Q: What cell volume has been measured for Ba4Sm4Zn3PtO15 (P63mc, Z = 2, diffraction)?
A: 798.9 Å³.

Q: What cell volume has been measured for LaNi5 (CaCu5 type, P6/mmm, 6 atoms per cell)?
A: 86.84 Å³.

Task: give the experimental result for InHO2 (Pmn21, Z = 2, diffraction).
Answer: cell volume 78.43 Å³

Task: give the experimental result for Sr (fcc, Fm-3m, 4 atoms per cell, 298 K).
Answer: cell volume 224.8 Å³